Simulation summary

[DFT-r2SCAN] Cu2SiSe3(001) surface (Cc), half a plane of Se termination above 2 Cu: vacuum work function = 5.85 eV
[DFT-r2SCAN] SnLa2SrO6 (R3): modulus of rigidity = 45.9 GPa, elastic modulus = 120 GPa, Poisson ratio = 0.31, ρ_calc = 6.13 g/cc, modulus of hydrostatic compression = 95.1 GPa, universal elastic anisotropy (AU) = 0.72
[DFT-r2SCAN] Tl2SeHCl (P21/m): r²SCAN bandgap excluding SOC = 1.68 eV
[HISS] Zr3Co3Zn2Hg (Amm2), -3% biaxial strain in the (001) plane: total magnetic moment per atom = 0.39 μ_B/atom
[r²SCAN+D3(BJ)] ordered W0.75Mo0.25Se1.5Te0.5 (Pmm2), +2.25% shear strain between [010] and [001]: directionally averaged hole effective mass (harmonic mean) = 0.603 mₑ, total energy per atom referenced to zero strain = 0.604 meV atom⁻¹, shear stress τ = 0.372 GPa
[r²SCAN+rVV10] antimony(0001) on strontium oxide (110): interfacial spacing d = 2.20 Å
[r²SCAN shifted to the HSE06 gap] sibirskite (CaBO3H): long-wavelength refractive index = 1.62, ion-clamped dielectric constant = 2.62, real part of the complex refractive index at 589 nm = 1.63, long-wavelength birefringence = 0.081, birefringence at a wavelength of 589 nm = 0.083, Abbe number = 70; vs measured: refractive index 1.555 (sibirskite, at 589 nm, least principal value)
[DFT-r2SCAN] CrZr2Si2 (C2/m): volume per atom = 17.1 Å^3/atom
[r²SCAN+U] Ni3Cs4F10 (Cmce): rms vibrational amplitude of cesium along a single axis at T = 298 K = 0.130 Å, rms vibrational amplitude of nickel along a single axis at T = 298 K = 0.097 Å, rms vibrational amplitude of fluorine along a single axis at T = 298 K = 0.128 Å
[r²SCAN+rVV10] CuY2RbTe4 (Cmcm): Vzz(Rb) = 1.26 ×10²¹ V/m², ηQ(Rb) = 0.19, absolute value of the nuclear quadrupole coupling constant of rubidium = 4.08 MHz, Rb NQR frequency ν_NQR (highest line) = 2.05 MHz, Vzz(Y) = 0.39 ×10²¹ V/m², ηQ(Y) = 0.42
[DFT-r2SCAN] PbNi2Co15 (Cmcm): ρ_calc = 9.27 g/cc, cohesive energy of the solid = 4.59 eV per atom, D(EF) = 0.65 per eV per atom
[r²SCAN+rVV10 with HSE06 band edges] cubic titanium nitride (100)/cubic copper(I) iodide (100) Schottky contact (remark: this method failed a lab check: a barrier's change between two metals on one substrate): ΦBn = 0.952 eV, ΦBp = 1.60 eV
[DFT-r2SCAN] Al3PdY3Ge2 (P-62m): volume per atom = 19.8 Å^3/atom
[r²SCAN+U shifted to the HSE06 gap] copper cobaltite (CuCo2O4) (I41/amd): long-wavelength refractive index = 2.46, ion-clamped dielectric constant = 6.06, real part of the complex refractive index at 589 nm = 2.63, long-wavelength birefringence = 0.039, birefringence at a wavelength of 589 nm = 0.052, direct-transition absorption onset at α = 1 × 10⁴ cm⁻¹ = 2.61 eV
[DFT-r2SCAN] Ga12Ni2Mg5 (Cmmm): calculated VBM–CBM gap = 0.00 eV
[DFT-r2SCAN] Mg8AgSn2 (C2/m): average Bader volume per Mg atom = 9.6 Å3, average Bader volume per Ag atom = 56.8 Å3, average Bader volume per Sn atom = 55.7 Å3
[r²SCAN+U shifted to the HSE06 gap] Ca3Fe2Ga2O10 (Pc): calculated absorption onset relative to the band gap = 0.28 eV, direct-transition absorption onset at α = 10 × 10⁴ cm⁻¹ = 1.91 eV, α_dir(589 nm) = 20 per μm, ideal solar cell efficiency η (thickness L = 0.5 μm, direct absorption) = 25.1 %
[RPA+ on r²SCAN's orbitals] ZnS, F migration by the interstitial mechanism, zinc-blende, charge -1 (remark: this method missed its lab check): energy barrier for migration in three dimensions = 1.33 eV
[SG4] Zr4C2SO (R-3m): N(E) within ~0.2 eV of EF = 0.266 states/eV per atom
[MACE-MPA-0 (machine-learned potential)] W6B3C (Amm2): lowest ω_opt(Γ) (< 0 if imaginary) = 71.17 cm-1
[SG4] Mg5PdIn (P4/mmm): K0 = 53 GPa
[PBEsol+DMFT] Fe4PtRe3 (Fmm2): calculated VBM–CBM gap = 0.00 eV
[r²SCAN + spin-orbit coupling] Nb2CaO4 (Pbcm): 900 K thermoelectric power (TEP) without doping = 273 μV K⁻¹
[DFT-r2SCAN] Pd2GaAl (P21): elastic constant C46 = -2.9 GPa
[DFT-r2SCAN] palladium(II) hexafluoropalladate(IV) (PdF3) (Pnma): ΔEf = -1.46 eV per atom; vs measured: PdF3 (R-3): formation enthalpy -482 kJ/mol
[HSE06+D3(BJ)] ordered GeS0.5Se1.5 (Cm), -3.6% biaxial strain in the (001) plane (remark: without LO-TO splitting): highest optical phonon frequency at Γ = 436 cm-1
[DFT-r2SCAN] ZrSrSi3O9 (P-6c2): electron Fröhlich parameter αe = 3.35, binding energy of the electron polaron = 225 meV, electron-polaron mass m_pol = 1.7 mₑ, valence-band Fröhlich constant = 7.61, average LO phonon energy = 64 meV
[DFT-HSE06] ordered Hf0.5Zr0.5O2 (Pc), defect pair of gallium on the hafnium site and titanium on the hafnium site (Ga_Hf–Ti_Hf), an ordered alloy (remark: the host may rearrange around Ga_Hf–Ti_Hf(+1); the host may rearrange around Ga_Hf(+1)): pairing energy (positive if bound) for Ga_Hf^{+} + Ti_Hf^{0} → (Ga_Hf–Ti_Hf)^{+} = 0.37 eV
[DFT-HSE06] ZrYSb (P4/nmm): lowest ω_opt(Γ) (< 0 if imaginary) = 91.18 cm-1
[DFT-r2SCAN] IrMo3Ta4 (Pmmm): ΔEf = -0.36 eV per atom
[r²SCAN with HSE06 band edges] Cd2MgS3 (Imm2), fluorine on the sulfur site (F_S), site 2b at 0 0.5 0.27, in the growth that favours it most (remark: further charges may be stable): ΔEf(q = +1) with the Fermi energy at the VBM = -0.47 eV, ΔEf(q = -1) with the Fermi energy at the VBM = 4.18 eV
[r²SCAN+rVV10] EuSr2AsCl3 (P4/mmm): convex hull distance ΔE_hull = 36 meV atom⁻¹, cohesive energy of the solid = 4.26 eV per atom, ρ_calc = 3.88 g/cc